DFT results

[r2SCAN] YNi₂Cu₄ [I4/mmm]: ω_p = 4.17 eV, root-mean-square Fermi velocity = 4.54 ×10⁵ m/s, λ × ρ_0 = 13.3 ×10⁻¹⁶ Ω m², lowest plasma frequency ω_p = 3.18 eV, ω_p,max = 4.59 eV, resistivity scaling figure of merit ρλ for the best axis = 11.0 ×10⁻¹⁶ Ω m²
[r2SCAN] defect stannite zinc gallium selenide [I4̄2m]: bulk elastic modulus = 46 GPa; vs measured: bulk modulus = 47 GPa (defect stannite, powder, 300 K, high-pressure X-ray diffraction)
[r2SCAN+rVV10] MgN₂Cl₂ [C2/m]: first-neighbor distance r(N–N) = 1.09 Å, nearest-neighbour Mg–Cl distance = 2.50 Å
[PBEsol] Ta₆CrRu [I4/mmm], (100) facet, 6.7 Å slab: electronic density of states near the Fermi level (within about 0.2 eV) = 1.187 states/eV per atom
[PET-OMat-S (machine-learned potential)] YV₂Ga₂ [I4/mmm], at 20 GPa: softest optical mode frequency at q = 0 (negative if unstable) = 171.2 cm⁻¹
[r2SCAN] Cu2MnSb [P4/mmm]: wavelength at the reflectance minimum = 660 nm, dip reflectance = 55 %
[r2SCAN+rVV10] UOBr₂ [Cm]: electric field gradient V_zz at O = -2.68 ×10²¹ V/m², EFG asymmetry parameter η at the O site = 0.23, magnitude of C_Q(O) = 1.66 MHz, highest pure quadrupole resonance frequency of oxygen = 0.492 MHz
[r2SCAN] Fe₂Pt [Cmmm], constrained to the Fe₂Co lattice: electronic density of states near the Fermi level (within about 0.2 eV) = 0.770 states/eV per atom, spin polarization near E_F = -71.75 %, maximum atom-resolved spin moment = 2.971 μB
[PBEsol] Sr₄Tl₂Ge₂BiAs [Pm]: ΔH_f = -0.6 eV/atom
[OFR2] SrTcO₃ [Imma], V_Sr×, 30-atom supercell, referenced to the pure elements (remark: doubtful: it includes the strain energy of another functional's geometry): formation energy = 4.2 eV
[r2SCAN] In2O3 [Ia-3], La migration by the interstitial mechanism, bixbyite, charge +3: E_m (3D) = 2.27 eV
[r2SCAN] LaYCu₂O₂S₂ [P4mm]: highest polar longitudinal optical phonon frequency = 578 cm⁻¹
[r2SCAN] AgIrF₅ [C2/c], Mössbauer hyperfine parameters of 193Ir: Ir Mössbauer isomer shift with respect to iridium metal = -1.95 mm/s
[r2SCAN] ZrTa(PO4)3 [R3c]: vibrational Helmholtz energy A_vib at 50 K = 93 meV atom⁻¹, vibrational Helmholtz energy A_vib at 100 K = 91 meV atom⁻¹, vibrational Helmholtz energy A_vib at 200 K = 83 meV atom⁻¹, vibrational Helmholtz energy A_vib at 298 K = 69 meV atom⁻¹, vibrational Helmholtz energy A_vib at 600 K = -6 meV atom⁻¹, vibrational Helmholtz energy A_vib at 1000 K = -156 meV atom⁻¹
[r2SCAN] HoCoGa [Pnma], (101) facet, top layer Ho, then Ga: direction-averaged surface stress (tensile positive) = 1.4 N/m
[RPBE] Li₂NiSn [F4̄3m], (110) facet: H adsorption energy (RPBE) = -0.35 eV